Calculated properties

BaTiN2 [P4/nmm, no. 129] / r²SCAN / bulk modulus B: 111 GPa
LuCuAsO [P4/nmm, tetragonal] / r²SCAN / bulk modulus B: 92 GPa
AgCd$_2$GaTe$_4$ [I-42m, tetragonal] / PET-OMat-S (machine-learned potential) / bulk modulus B: 37 GPa
Sr3Ca13 [Amm2] / r²SCAN / bulk modulus B: 16 GPa
MnNi$_5$ [Cmmm, orthorhombic] / r²SCAN / bulk modulus B: 197 GPa
KSc$_4$Zr$_6$C$_9$F$_2$ [R-3m, rhombohedral] / r²SCAN+rVV10 / bulk modulus B: 158 GPa
Y$_2$ZnMg [P4/mmm, tetragonal] / PET-OMAD-S (machine-learned potential) / bulk modulus B: 49 GPa
rock-salt magnesium sulfide / r²SCAN+D3 / bulk modulus B: 83 GPa [measured: bulk modulus = 78.9 GPa]
Mg2VN3 [Cmc21] / r²SCAN / bulk modulus B: 136 GPa
PdAg [P2$_1$/m, monoclinic] / EAM (force field) / bulk modulus B: 140 GPa
FeCo$_6$ [I4/mmm, tetragonal] / r²SCAN / bulk modulus B: 204 GPa
Zr$_{12}$ZnAl$_3$ [P4/mmm, tetragonal] / r²SCAN / bulk modulus B: 101 GPa
AgAuS [C2/c, monoclinic] / PET-OMat-S+D3(BJ) (machine-learned potential) / bulk modulus B: 36 GPa
H-phase Ti$_2$AlC / BLYP / bulk modulus B: 124 GPa [measured: bulk modulus = 139.6 GPa (polycrystal, 298 K, resonant ultrasound spectroscopy)]
MnNi$_2$Au [P4/mmm, tetragonal] / r²SCAN / bulk modulus B: 170 GPa
Gd$_3$Au$_7$Sn$_3$ [P6$_3$/m, hexagonal] / r²SCAN / bulk modulus B: 93 GPa
Rh$_7$Pt [Fm-3m, cubic] / r²SCAN / bulk modulus B: 282 GPa
MgTiBr$_6$ [R-3, rhombohedral] / HSE06 / bulk modulus B: 22 GPa
forsterite (magnesium orthosilicate) [Pnma, orthorhombic] / PBEsol / bulk modulus B: 125 GPa [measured: bulk modulus = 129 GPa (olivine, 298 K)]
ZrRh$_4$Zn$_2$Sn [P4/mmm, tetragonal] / r²SCAN / bulk modulus B: 191 GPa
Zr$_2$CoIn$_8$ [P4/mmm, tetragonal] / r²SCAN / bulk modulus B: 87 GPa
tungsten tetraboride (WB$_4$) [P6$_3$/mmc, hexagonal] / PBE / bulk modulus B: 295 GPa [measured: WB4 (hexagonal hP10, P63/mmc): bulk modulus = 262.5 GPa (single crystal, 295 K, single-crystal X-ray diffraction under pressure to 54 GPa)]
LiSb$_3$O$_4$Cl$_2$ [Amm2, orthorhombic] / r²SCAN+rVV10 / bulk modulus B: 64 GPa
KBaCoF$_6$ [F-43m, cubic] / r²SCAN+U / bulk modulus B: 48 GPa
NbMo$_3$ [Immm, orthorhombic] / PBEsol / bulk modulus B: 256 GPa
V$_3$NbFe$_2$ [P4/mmm, tetragonal] / SevenNet-0 (machine-learned potential) (remark: doubtful: it relaxed to a cell whose proportions differ from the given one's by over 8%) / bulk modulus B: 184 GPa
olivine-type beryllium aluminate / optB86b-vdW / bulk modulus B: 222 GPa [measured: bulk modulus = 242 GPa (high-pressure X-ray diffraction)]
orthorhombic copper germanium selenide / r²SCAN / bulk modulus B: 68 GPa